Computed values

r2SCAN meta-GGA gives Zr2Si on Si(111), with segregated Cl an interface energy per unit area of 0.58 J/m².
r2SCAN meta-GGA predicts that ZnBe3Se4 in P-43m has a vib. free energy (50 K) of 51 meV atom⁻¹, a vib. free energy (100 K) of 48 meV atom⁻¹, a vib. free energy (200 K) of 35 meV atom⁻¹, a vib. free energy (298 K) of 14 meV atom⁻¹, a vib. free energy (600 K) of -92 meV atom⁻¹ and a vib. free energy (1000 K) of -289 meV atom⁻¹.
GGA-PBEsol predicts that Be2Zn2Se3S in Cm, no. 8 has a longitudinal wave velocity of the polycrystalline aggregate of 5.276 km/s, a S-wave velocity of the polycrystalline material of 2.959 km/s and a Debye temperature from elastic constants of 369.5 K.
r2SCAN+rVV10 gives Cd3Zn2Se4S in Imm2, no. 44 a theoretical minimum direct band gap of 1.33 eV.
r2SCAN+rVV10 gives Cs2NaSbBr6 in Fm-3m, no. 225 a shortest Sb–Br bond length of 2.78 angstrom, a shortest Na–Br bond length of 2.84 angstrom and a shortest Cs–Br bond length of 3.97 angstrom.
r2SCAN with HSE06 band edges gives a native N interstitial in γ-TaON (remark: further charges may be stable) an E_ZPL (electron capture, initial charge 0) of 1.75 eV, a d_FC (electron capture, initial charge state 0) of 1.20 eV, a ⟨ħω⟩ (e⁻ capture, initial q = 0) of 53 meV, a lower bound on the Huang–Rhys factor S for electron capture in charge state 0 of 22.8 and a classical NMP barrier (e⁻ capture, initial charge state 0) of 0.06 eV.
HSE06 with spin–orbit coupling predicts that conduction electrons in Ba3SrN2F2 in Cm, no. 8 has a peak thermoelectric power factor per relaxation time at 300 K of 11 ×10¹⁰ W/(m K² s), a peak thermoelectric power factor per relaxation time at 600 K of 29 ×10¹⁰ W/(m K² s) and a peak thermoelectric power factor per relaxation time at 900 K of 48 ×10¹⁰ W/(m K² s).
HSE06 hybrid DFT gives MnRuPtAl intermetallic in F-43m, no. 216 a theoretical energy gap of 0.0 eV.
r2SCAN meta-GGA gives Hf2ZrCo intermetallic in Cmcm, no. 63 an average QTAIM charge of Hf of 0.59 e, an average QTAIM charge of Zr of 0.84 e and an average QTAIM charge of Co of -2.01 e.
r2SCAN meta-GGA gives Hf2ZrPd4As4 in Pm a Fermi-level density of states g(E_F) in the presence of SOC of 0.09 per eV per atom.
r2SCAN meta-GGA gives Ca4In3Sn intermetallic in P4/mmm, no. 123 a 400–700 nm absorption cross section per volume of a sphere in water in the small-particle limit of 26 μm²/μm³ and a 700–1350 nm absorption cross section per volume of a sphere in water in the small-particle limit of 5.1 μm²/μm³.
r2SCAN meta-GGA gives the strontium rhodium boride Sr2Rh5B4 in Fmmm, no. 69 a formation energy per atom of -0.6 eV/atom.
r2SCAN meta-GGA predicts that MgZrCuZn intermetallic in F-43m, no. 216 has a DOS(E_F) of 0.39 per eV per atom.
r2SCAN meta-GGA predicts that scheelite LuVO4 has a hydrostatic pressure coefficient of the energy gap of 2.1 meV/GPa, a theoretical band gap volume deformation potential of -0.34 eV, a theoretical direct band gap deformation potential ∂E_g,dir/∂ln V of -0.34 eV and a bulk modulus −V(∂P/∂V) of 165 GPa. Experiment gives LuVO4 (I41/amd) a pressure slope of the gap of 18.9 meV/GPa (by optical absorption, on a single crystal) and a bulk modulus of 147 GPa (powder, high-pressure X-ray diffraction in methanol-ethanol).
r2SCAN+rVV10 predicts that C16H20CaO12P2 in P-1, no. 2 has a convex hull distance ΔE_hull of 120 meV atom⁻¹, an atomization energy per atom of 4.99 eV/atom and a ρ_calc of 1.73 g cm⁻³.
r2SCAN meta-GGA predicts that TbRhSn in P-62m has an average QTAIM charge of Tb of 1.54 e, an average QTAIM charge of Rh of -1.34 e and an average QTAIM charge of Sn of -0.20 e.